Simulation summary

At the r²SCAN+rVV10 level, tetragonal NbAs (001) with a β′-NbRu (101) overlayer shows a d_min (film–substrate) of 2.45 angstrom.
According to r²SCAN, Zn4RhLa (F-43m) has an electronic band gap at the r2SCAN level without SOC of 0.36 eV.
At the r²SCAN level, Y2SSe2 (C2/m) shows a formation enthalpy of -2.28 eV per atom.
In the lab, unstrained ZrMo2O8 (C2/c) shows a volume of 13.00 Å³/atom (diffraction). According to HSE06+D3, zirconium(IV) molybdate (P-3m1) (-1% uniaxial strain along [1-100]) has a volume of 16.5 Å^3/atom.
According to r²SCAN, Sn2Ag2Ba (C2/m) has an occupation n_5p per Sn atom of 3.3 and a Sn 5p-band center vs. EF (occupied states) of -2.24 eV.
At the HSE06 level, the (11-20) face of PdTiGe (P6_3mc) (8.4 Å film) (remark: doubtful: it includes the strain energy of another functional's geometry) shows a γ_surf of 1.80 J m-2.
At the r²SCAN level, AgLaBaO3 (P2_1/m) shows an elastic modulus c44 of 11.3 GPa, an elastic modulus c55 of 10.8 GPa, an elastic modulus c66 of 21.1 GPa, an elastic modulus c15 of 5.3 GPa, an elastic modulus c25 of -0.3 GPa and an elastic modulus c35 of -1.7 GPa.
According to r²SCAN+rVV10, SnZnAg2Te3S (Cm) has an interband ε2 at 0.5 eV of 2.1, an interband ε2 at 0.75 eV of 3.0, an interband ε2 at 1 eV of 3.9, an interband ε2 at 1.25 eV of 3.9, an interband ε2 at 1.5 eV of 3.7 and an interband ε2 at 2 eV of 3.9.